First-principles data

Na2Cu3(SeO3)4·4H2O (space group P21/c) | r2SCAN meta-GGA | V/N 11.1 A^3/atom; vs experimental value: volume 11.22 Å³/atom (296 K, diffraction)